We ran r²SCAN+rVV10 on PHSF2 (#14) and found that its atomic volume is 15.8 Å^3/atom.
We ran r²SCAN+U on a chemically disordered alloy of LuNixMn1−xO3 (x = 0.25) (#14) and found that its atomic volume is 10.8 Å^3/atom.
We ran r2SCAN on VFeBeAl (#216) and found that its atomic volume is 11.1 Å^3/atom.
When Y2Co5Ge4 (#69) is calculated with r2SCAN, the atomic volume is 15.7 Å^3/atom.
We ran r2SCAN on Y3AlC (#221) and found that its atomic volume is 23.4 Å^3/atom.
We ran r2SCAN on BiSb5WO12 (#1) and found that its atomic volume is 16.2 Å^3/atom.
We ran r2SCAN on Ca2ScF7 (#14) and found that its atomic volume is 12.1 Å^3/atom.
We ran r2SCAN on Cu2TiS4 (#74) and found that its atomic volume is 17.8 Å^3/atom.
Measurements on Ca3Al2O6 (Pm-3m) find a volume of 13.43 Å³/atom (diffraction). When Ca3Al2O6 (C3A) (#139) is calculated with LDA, the atomic volume is 11.1 Å^3/atom.
When SrAg2Si2 (I4/mmm) is measured, the volume is 20.11 Å³/atom (diffraction). When SrAg2Si2 (I4/mmm) is calculated with r²SCAN+rVV10, the atomic volume is 19.9 Å^3/atom.
We ran r2SCAN on Sr2Ti2As2OF2 (#139) and found that its atomic volume is 17.8 Å^3/atom.
We ran r²SCAN+SOC on ScRh2PtB (P4/mmm) and found that its atomic volume is 14.0 Å^3/atom.
When BaTi12S16 (#8) is calculated with r2SCAN, the atomic volume is 18.3 Å^3/atom.
When Ga6SbAs5 (#8) is calculated with r²SCAN0, the atomic volume is 23.6 Å^3/atom.
When CuMnIO6 (#102) is calculated with r2SCAN, the atomic volume is 10.8 Å^3/atom.
We ran r2SCAN on CaSnF6 (#225) and found that its atomic volume is 18.7 Å^3/atom.
We ran PET-OMat-S (machine-learned potential) on ZnAlBiTe (#160) and found that its atomic volume is 31.7 Å^3/atom.
When Ir4Ga3Ge (P4/mmm) is calculated with r2SCAN, the atomic volume is 14.0 Å^3/atom.
When LaRh2PtB (#123) is calculated with PBEsol, the atomic volume is 15.5 Å^3/atom.
We ran r²SCAN+rVV10 on BC9N2 (Pm) and found that its atomic volume is 9.0 Å^3/atom.
We ran r2SCAN on Ti4Pt5Al (#123) and found that its atomic volume is 15.5 Å^3/atom.
When TlLa3S6 (Cmc21) is calculated with r²SCAN+rVV10, the atomic volume is 26.9 Å^3/atom.
We ran HSE06+D3 on MoNCl (#160) and found that its atomic volume is 13.7 Å^3/atom.
We ran r²SCAN+U on Li2FeTeO6 (#1) and found that its atomic volume is 9.7 Å^3/atom.